{"compound": "KLaS2 (potassium lanthanum sulfide)", "space_group": "R-3m, rhombohedral", "system": "terbium on the lanthanum site", "method": "r²SCAN+rVV10 with HSE06 band edges", "ZPL of the conduction-band-to-defect transition (initial charge state +1) [eV]": 3.15, "structural relaxation energy after a defect of charge +1 captures an electron [eV]": 0.70, "⟨ħω⟩ (e⁻ capture, initial q = +1) [meV]": 23, "lower bound on the Huang–Rhys factor S for electron capture in charge state +1": 30.7, "classical energy barrier to non-radiative electron capture by the defect in charge state +1 [eV]": 2.13, "emission peak energy for radiative electron capture in charge state +1 [eV]": 2.45}
{"compound": "rock-salt ZnO", "space_group": "Fm-3m", "system": "+1% uniaxial strain along [001]", "method": "PET-OMat-S (machine-learned potential)", "energy relative to the unstrained structure [meV per atom]": 0.267, "uniaxial stress σ (positive in tension) [GPa]": 0.875}
{"compound": "LuB2C2", "space_group": "I4/mcm", "measured": "LuB2C2 (P4/mbm): volume 9.76 Å³/atom (diffraction)", "method": "PET-MAD-S 1.6 (machine-learned potential)", "V/N [Å³/atom]": 9.8}
{"compound": "BAsO3", "space_group": "P2_1/c, monoclinic", "system": "at 300 K", "method": "r²SCAN+rVV10", "median mean free path of heat-carrying phonons [nm]": 15, "κ-weighted median phonon speed [km/s]": 2.1, "median heat-carrier lifetime [ps]": 5.9}
{"compound": "La2Pt4In3Si (lanthanum platinum indium silicide)", "space_group": "P-4m2, tetragonal", "method": "r2SCAN", "plasma frequency [eV]": 4.11, "Fermi-surface rms average of vF [×10⁵ m/s]": 4.97, "ρ·λ [×10⁻¹⁶ Ω m²]": 15.1, "minimum unscreened plasma frequency [eV]": 2.95, "largest principal plasma frequency [eV]": 4.58, "ρ × λ (best axis) [×10⁻¹⁶ Ω m²]": 12.0}
{"compound": "CaLaAl intermetallic", "space_group": "P6_3/mmc, hexagonal", "method": "r2SCAN", "colour parameter L*": 80, "a* (CIELAB colour)": -1, "CIELAB b*": 3, "CIELAB chroma C*": 3}
{"compound": "MgFe(SeO4)2", "space_group": "I-4m2, tetragonal", "method": "r²SCAN+U", "elastic stiffness C11 [GPa]": 136, "elastic stiffness C12 [GPa]": 34.6, "elastic stiffness C13 [GPa]": 82.3, "elastic stiffness C33 [GPa]": 259, "elastic stiffness C44 [GPa]": 27.9, "elastic stiffness C66 [GPa]": 19.2}
{"compound": "Pt2IrSi3 (platinum iridium silicide)", "space_group": "P4/mmm, tetragonal", "method": "r²SCAN-L", "DOS near EF (about ±0.2 eV) [states/eV per atom]": 0.445}
{"compound": "Dy5Hg2Bi intermetallic", "space_group": "I4/mcm, tetragonal", "method": "r2SCAN", "compression modulus [GPa]": 63}
{"compound": "AuTiS2 (gold titanium sulfide)", "space_group": "R-3m, rhombohedral", "method": "r2SCAN", "C_abs/V of a small sphere in water (400–700 nm) [μm²/μm³]": 16, "C_abs/V of a small sphere in water (700–1350 nm) [μm²/μm³]": 9.0}
{"compound": "Ti2MnCo5B2 (titanium manganese cobalt boride)", "space_group": "P4/mbm, tetragonal", "method": "r2SCAN", "principal component of the electric field gradient at the titanium site [×10²¹ V/m²]": -1.27, "EFG asymmetry (Ti)": 0.86, "Ti NQCC (absolute value) [MHz]": 7.57, "Ti NQR frequency ν_NQR (highest line) [MHz]": 1.49, "principal component of the electric field gradient at the manganese site [×10²¹ V/m²]": -1.96, "EFG asymmetry (Mn)": 0.00}
{"compound": "KTiI3 (potassium titanium iodide)", "space_group": "P1, triclinic", "method": "r²SCAN+U+rVV10", "average net Bader charge per K atom [e]": 0.85, "average net Bader charge per Ti atom [e]": 1.36, "average net Bader charge per I atom [e]": -0.74}
{"compound": "Ag2NiO2 (silver nickel oxide)", "space_group": "C2/m, monoclinic", "method": "r2SCAN", "magnon band width [meV]": 87}
{"compound": "BN (boron nitride)", "space_group": "Fmm2, orthorhombic", "measured": "BN (F-43m): volume 5.91 Å³/atom (diffraction)", "method": "GFN1-xTB (tight binding)", "V/N [Å³/atom]": 9.3}
{"compound": "MnFe2SnC", "space_group": "C2/m", "method": "r2SCAN", "principal component of the electric field gradient at the manganese site [×10²¹ V/m²]": -9.99, "EFG asymmetry (Mn)": 0.13, "Mn NQCC (absolute value) [MHz]": 79.7, "Mn NQR frequency ν_NQR (highest line) [MHz]": 23.8, "principal component of the electric field gradient at the iron site [×10²¹ V/m²]": -7.38, "EFG asymmetry (Fe)": 0.49}
{"compound": "C10H10Br2O2", "space_group": "Cc, monoclinic", "system": "at 2 GPa", "method": "MVS", "computed min. direct gap [eV]": 1.820}
{"compound": "C9H20N2O4", "space_group": "Cmc2_1, orthorhombic", "method": "r²SCAN+rVV10", "distance to the convex hull [meV per atom]": 210, "cohesive energy of the solid [eV per atom]": 4.21, "crystal density [g/cc]": 1.33}
{"compound": "GeSiO4", "space_group": "Cmmm", "system": "Br substituting for O (next to 1 Ge and 2 Si), 1 in 16", "method": "AM05", "remark": "doubtful: the moment doesn't fit the electron count, so bands are partly filled on this k-mesh", "net spin magnetisation per cell [μ_B]": 0.892, "maximum local spin moment [μ_B]": 0.325}
{"compound": "RhTa3S6 (rhodium tantalum sulfide)", "space_group": "P6_322, hexagonal", "method": "r2SCAN", "wavelength of the reflectance dip [nm]": 580, "R_min at the reflectivity dip [%]": 27}
{"compound": "AgNi(CO3)2", "space_group": "C2/c, monoclinic", "method": "r²SCAN+U", "per-atom electron population of the occupied O(2p) states": 4.8, "mean energy of the filled oxygen 2p states measured from the valence band edge [eV]": -4.13}
{"compound": "Ti2FePd9 intermetallic", "space_group": "P4/mmm, tetragonal", "system": "+3% shear strain between [001] and [100]", "method": "EAM (force field)", "energy relative to the unstrained structure [meV per atom]": 2.625, "shear stress [GPa]": 1.858}
{"compound": "ordered Mg0.25Cd0.75Te", "space_group": "Pmm2, orthorhombic", "system": "+2.4% shear strain between [001] and [010]", "method": "PET-OMat-S (machine-learned potential)", "minimum optical phonon frequency ω_min at the Γ point (imaginary modes negative) [cm-1]": 32.74}
{"compound": "KAuSe5 (potassium gold selenide)", "space_group": "Ibam, orthorhombic", "method": "r²SCAN+rVV10 shifted to the HSE06 gap", "n (E ∥ a, λ = 589 nm)": 2.80, "b-axis refractive index at 589 nm": 3.54, "index of refraction along c at a wavelength of 589 nm": 3.73}
{"compound": "Sc2FePt intermetallic", "space_group": "P4/mmm, tetragonal", "method": "r2SCAN", "EFG asymmetry (Sc)": 0.00, "EFG asymmetry (Fe)": 0.00}